Compound, Symmetry, System, Method, Result, measured
rhombohedral trinickel diselenide (Ni3Se2), -, "(0001)-oriented surface, film 9.5 angstroms in thickness", PBEsol+DMFT, electronic specific heat coefficient 16.850 mJ/(mol K²), -
hexagonal molybdenum phosphide (MoP), -, "+3% equibiaxial strain in (11-20), other strain components zero", PBEsol+DMFT, electronic specific heat coefficient 2.208 mJ/(mol K²), "MoP (P-6m2): Sommerfeld coefficient 2.38 mJ/(mol K²) (from the heat capacity, on a single crystal)"
Al1 Hg1 In1 Se4, "I-4, No. 82", -, PET-OMAD-S (machine-learned potential), mean linear expansion coefficient α at 300 K 7.187 ppm/K; Grüneisen parameter at 300 K 0.461; constant-pressure heat capacity at 300 K 165.27 J/(mol K); entropy S at T = 298.15 K 282.59 J/(mol K), -
Fe1 Mg2 O6 Ru1, "R3, No. 146", -, r2SCAN+U, isochoric heat capacity C_V at T = 50 K 12 J/(mol K); isochoric heat capacity C_V at T = 100 K 55 J/(mol K); isochoric heat capacity C_V at T = 200 K 139 J/(mol K); isochoric heat capacity C_V at T = 298 K 185 J/(mol K); isochoric heat capacity C_V at T = 600 K 230 J/(mol K); isochoric heat capacity C_V at T = 1000 K 242 J/(mol K), -
Cu2 Sc1 Zn9, "I41/amd, No. 141", -, DFT (r2SCAN), E_hull 3 meV per atom; cohesive energy 2.29 eV/atom; total DOS at the Fermi energy 0.24 per eV per atom; unrenormalised electronic heat capacity coefficient 6.6 mJ/(mol K²); ρ_calc 7.34 g cm⁻³, -
Sc2 Zr1, "C2/c, No. 15", -, DFT (r2SCAN), E_hull 18 meV per atom; cohesive energy 4.57 eV/atom; total DOS at the Fermi energy 1.10 per eV per atom; unrenormalised electronic heat capacity coefficient 7.80 mJ/(mol K²); ρ_calc 4.15 g cm⁻³, -
Hf1 S2 Se2 V1, "C2/m, No. 12", -, PBEsol+DMFT, electronic specific heat coefficient 25.668 mJ/(mol K²), -
K1 Na2 O9 P3, "P-1, No. 2", -, DFT (r2SCAN), isochoric heat capacity C_V at T = 50 K 54 J/(mol K); isochoric heat capacity C_V at T = 100 K 123 J/(mol K); isochoric heat capacity C_V at T = 200 K 206 J/(mol K); isochoric heat capacity C_V at T = 298 K 253 J/(mol K); isochoric heat capacity C_V at T = 600 K 324 J/(mol K); isochoric heat capacity C_V at T = 1000 K 354 J/(mol K), -